Compound & Space group & System & Method & Remark & Result & expt. \\
\hline
Ca(ClO4)2·4H2O & P-1 & - & r2SCAN+D3 & - & density 2.18 g/cm³; E_hull (compound itself excluded from the hull) 34 meV per atom & density 2.1 g/cm³ \\
Ga2I6Zr & P-31m & - & HSE06 & - & calculated band-gap energy 1.37 eV & - \\
half-Heusler ScAuSn & F-43m & - & PBEsol & without LO-TO splitting & maximum zone-center phonon frequency (no LO-TO splitting) 208 cm-1 & - \\
La2NiAlI & P63/mmc & no spin & r²SCAN & - & volume 28.5 Å³ per atom & - \\
Tl4(CO3)ICl & Pmm2 & - & r2SCAN+rVV10 & - & total magnetic moment per atom 0.00 μB/atom & - \\
LiAuI4 & P21/c & - & optB86b-vdW & - & formation energy -0.43 eV atom⁻¹ & - \\
CaCu2Si2 & I4/mmm & - & PET-OMAD-S (machine-learned potential) & - & K0 96 GPa & bulk modulus 93 GPa \\
BRe3 & Cmcm & - & AM05 & - & volume 12.2 Å³ per atom & volume 12.21 Å³/atom (diffraction) \\
Ag2Br4Pb & C2/m & - & r²SCAN & - & electronic part of the relative permittivity (εel) 5.11; frequency of the lowest-lying optical mode 23 cm-1; maximum phonon frequency ω_max at Γ (with NAC) 146 cm-1; vibrational frequency of silver moving in phase with its own copies 68 cm-1 & - \\
CuSn3 & P4/mmm & - & SevenNet-l3i5 (machine-learned potential) & doubtful: it relaxed to a cell whose proportions differ from the given one's by over 8% & volume 23.7 Å³ per atom & - \\
BaCoO5Tb2 & Immm & - & r²SCAN & 4f moments left out & maximum local magnetic moment 2.37 μ_B; μ0M 0.00 T; min(E_non-FM) − EFM -109 meV per magnetic atom & - \\
Li3Mn2O5 & C2/m & - & r2SCAN+U & - & maximum local magnetic moment 3.29 μ_B; μ0M 0.00 T; min(E_non-FM) − EFM -24 meV per magnetic atom & - \\
β-diniobium nitride & - & - & PBE & - & volume 13.5 Å³ per atom & - \\
Al9Mg3Zr4 & R3m & treated as non-magnetic & r²SCAN & - & volume 18.0 Å³ per atom & - \\
carbon in Al36Ga12N48 & - & - & HSE (32% exact exchange) with Kumagai-Oba charge correction & - & ε(+/−) depth 1.17 eV; optical ionization energy 2.88 eV & - \\
magnesium metasilicate & C2/m & +3% equibiaxial strain in (100), other strain components zero & rigid-ion Morse (force field) & without LO-TO splitting & maximum zone-center phonon frequency (no LO-TO splitting) 870 cm-1 & unstrained MgSiO3 (R-3): highest zone-centre phonon 802 cm⁻¹ (powder, 293 K, Raman spectroscopy) \\
Ge6Ru6U5 & Im-3m & - & PBE & - & maximum local magnetic moment 2.00 μ_B; μ0M 0.31 T; magnitude of the spin polarisation P at the Fermi energy 63 %; min(E_non-FM) − EFM 29 meV per magnetic atom & - \\
AuCaO6Pb2 & Cmmm & wavelength: 633, thickness: 200 & PBEsol & - & CIELAB b* -4; metric chroma (C*) 5; α_sol (flat surface) 73 %; daylight transmittance at a film thickness of 200 nm 5 %; width of the energy window where the principal components of Re ε differ in sign 0.58 eV; polarization contrast in reflectance at 633 nm 12 points & - \\
Mo4SSe7 & Cm & sheet, thickness of 2 layers & MACE-MPA-0+D3(BJ) (machine-learned potential) & - & energy of cleavage 0.53 J/m2 & - \\
BClO3Si & P-1 & - & r²SCAN & - & total magnetic moment per atom 0.00 μB/atom & - \\
Ni2ScZn3 & P6/mmm & - & r²SCAN & - & calculated band-gap energy 0.00 eV & - \\
Nb3Ru4Sc & Im-3m & - & PBEsol with the coupling to phonons & - & Sommerfeld constant γ 52.16 mJ/(mol K²) & - \\
platinum disulfide & - & sheet, bilayer, 180° twist, S on top of S & LDA & - & calculated band-gap energy 1.26 eV & - \\
In2NP & R3m & - & PET-OMAD-S (machine-learned potential) & - & G_Hill 33.74 GPa; isotropic Young's modulus in the Voigt–Reuss–Hill (VRH) scheme 89.44 GPa; C11 133.3 GPa; C12 55.46 GPa; C13 56.37 GPa; C33 170.5 GPa & - \\
Ba4AcSbTe4 & I4/mmm & - & HSE06 & - & calculated smallest direct band-gap energy Eg,dir 0.84 eV & - \\
Al3B10Mo2 & P6/mmm & - & r2SCAN with the coupling to phonons & - & r2SCAN Sommerfeld coefficient 19.03 mJ/(mol K²) & - \\
GeMn2O6Pb & R3 & - & r2SCAN+rVV10 & - & total magnetic moment per atom 0.00 μB/atom & - \\
GeSi2Sn & P-4m2 & +2% equibiaxial strain in (001), other strain components zero & PBEsol & - & mean NN distance 2.504 angstrom; shortest Ge–neighbor distance in the first coordination shell 2.473 angstrom; distance from germanium to the furthest atom in its first coordination sphere 2.473 angstrom & - \\
Na2PdCl4 & P21/c & - & r2SCAN+rVV10 & - & density 3.11 g/cm³; E_hull (compound itself excluded from the hull) 24 meV per atom; cohesive energy 3.22 eV atom⁻¹ & - \\
post-perovskite calcium iridate & - & treated as non-magnetic & r²SCAN & - & density 8.27 g/cm³; cohesive energy 5.43 eV atom⁻¹; density of states at the Fermi level 0.70 per eV per atom & - \\
BCoHO3 & P-1 & - & r²SCAN & - & volume 9.1 Å³ per atom & - \\
InSbO4 & Cmmm & - & r²SCAN & - & hole effective mass in the heaviest direction 2.29 m0; energy separation to the next band at the valence band maximum 0.54 eV; minimum same-k energy spacing from the lowest conduction band to the next near the conduction band minimum 3.92 eV; minimum energy spacing between the highest and second-highest valence bands near the band edge 0.42 eV & - \\